When strontium yttrium plutonium oxide (Sr₂YPuO₆) [P2₁/c] is calculated with r2SCAN+U, the distance to the convex hull is 0.0 meV atom⁻¹ and the density ρ is 6.60 g/cm³. When NiSi2 on SiC (6H) is measured, the Schottky barrier for electrons is 0.4 eV (300 K, n-type, I-V). When NiSi₂ (110) [Fm3̄m] deposited on SiC (110) [F4̄3m] is calculated with r2SCAN+rVV10 with HSE06 band edges (remark: this method failed a lab check: a barrier's change between two metals on one substrate), the Schottky barrier Φ_n is 0.73 eV and the Schottky barrier Φ_p is 1.50 eV. We ran DFT (r2SCAN) on the Ti-Ga compound Ti₅Ga₁₁ [P4mm] and found that its plasma frequency ω_p is 3.41 eV, its rms electron group velocity at E_F is 4.75 ×10⁵ m/s, its resistivity–mean free path product (ρλ) is 20.8 ×10⁻¹⁶ Ω m², its minimum plasma energy ħω_p is 1.80 eV, its Drude plasma energy (maximum over directions) is 3.97 eV and its ρλ along the most favorable axis is 15.5 ×10⁻¹⁶ Ω m². When double perovskite Ba₂INaO₆ is calculated with DFT-PBEsol, the V/N is 14.3 Å³ per atom. We ran r2SCAN+U+rVV10 shifted to the HSE06 gap on cesium cobalt chloride (CsCo₄Cl₈) [P3] and found that its long-wavelength limit of the optical refractive index n_∞ is 2.44, its high-frequency relative permittivity is 5.94, its n at 589 nm is 1.78, its long-wavelength birefringence is 1.425, its double refraction for 589 nm light is 0.508 and its direct absorption edge (α = 1 μm⁻¹) is 0.61 eV. When ReOBr4 [I4/m] is calculated with r2SCAN+rVV10, the CIELAB lightness is 72, the a* is -3, the b* is 21 and the CIELAB chroma is 21. We ran r2SCAN+rVV10 on MgPuBr4 [P2/m] and found that its m(Pu) is 5.38 μ_B. We ran optB86b-vdW on 3R-NbS₂ [R3m] and found that its energy of exfoliation is 27.5 meV/Å^2. We ran DFT-PBEsol on yttrium scandium indium nitride (Y₂ScInN₄) [Cmmm] (at 8 GPa) (remark: doubtful) and found that its static k value is 66.0. We ran DFT (r2SCAN) on the Pt-Cu compound Pt₅Cu₃ [P1] and found that its DOS at E_F with SOC is 0.83 per eV per atom and its E_coh (SOC) is 4.79 eV/atom. We ran hybrid DFT (HSE06) on Sb3O4F [P21/c] and found that its calculated min. direct gap is 3.99 eV. When CaGe₂MgP₄ [I4̄] is calculated with DFT-PBEsol (remark: doubtful: the cell is unstable against strain in DFT), the second-order elastic constant C11 is 129.7 GPa, the second-order elastic constant C12 is 52.61 GPa, the second-order elastic constant C13 is 45.82 GPa, the second-order elastic constant C33 is 35.49 GPa and the second-order elastic constant C44 is 26.77 GPa. We ran hybrid DFT (HSE06) on Pb_Ga in gallium tin antimonide (GaSn₂Sb) [I4̄2d] (1 in 8) and found that its density of states within about 0.4 eV of the Fermi energy is 0.178 states/eV per atom. As measured, TiRhAs (Pnma) has a volume of 14.88 Å³/atom (diffraction). When titanium rhodium arsenide (TiRhAs) [Pnma] is calculated with DFT (LDA), the V/N is 14.3 Å³ per atom. We ran r2SCAN's bands fitted to HSE06's (with spin-orbit coupling) on bismuth tin selenide (Bi₂SnSe₄) [R3̄m] and found that its band-gap energy of the bands employed, from HSE06 with spin-orbit coupling (SOC) is 0.07 eV. We ran r2SCAN+U on vanadium oxide (V₂O₃) [C2/c] and found that its specific heat at constant volume at 298 K is 0.617 J/(g K). We ran r2SCAN+rVV10 on NiS₂Se₄Ta₂ [C2/m] and found that its real part of the dielectric function at 633 nm is 11 and its Im(ε) at 633 nm is 8.4. When the Hf-Pt-In-Bi compound Hf₂Pt₂InBi [I4̄2d] is calculated with DFT (r2SCAN), the distance to the convex hull is 0.0 meV atom⁻¹, the cohesion energy is 5.68 eV/atom, the density ρ is 13.48 g/cm³ and the formation energy with SOC is -0.865 eV/atom. We ran DFT (r2SCAN) on magnesium zirconium selenide (MgZrSe₂) [P6₃/mmc] (remark: without LO-TO splitting) and found that its maximum zone-center phonon frequency (no LO-TO splitting) is 345 cm^-1. When Fe₃O₈ [R3̄m] is calculated with r2SCAN+U, the slope of ln(magnetic moment) vs. ln(volume) is 0.16 and the hydrostatic bulk modulus is 156 GPa. We ran r2SCAN+U on AsO₅W [C2/c] and found that its distance to the convex hull is 88 meV atom⁻¹ and its density ρ is 6.13 g/cm³. We ran DFT (r2SCAN) on the V-Co-Ga compound V₂Co₉Ga [P4/mmm] and found that its reflectance trough wavelength is 470 nm and its reflectance at the dip minimum is 61 %. When the Pd-In-Bi compound Pd₉InBi₂ [P4/mmm] is calculated with DFT (r2SCAN), the heat of formation is -0.33 eV/atom. When dysprosium iron telluride (Dy₆FeTe₂) [P6̄2m] is calculated with r2SCAN+rVV10, the upper limit of the phonon spectrum is 215 cm^-1, the mean phonon frequency is 100 cm^-1, the Debye characteristic temperature from the first moment of the phonon spectrum is 192 K, the maximum phonon gap width Δω_max is 49 cm^-1, the zero-point energy (ZPE) is 18.6 meV atom⁻¹ and the specific heat at constant volume at 298 K is 0.171 J/(g K).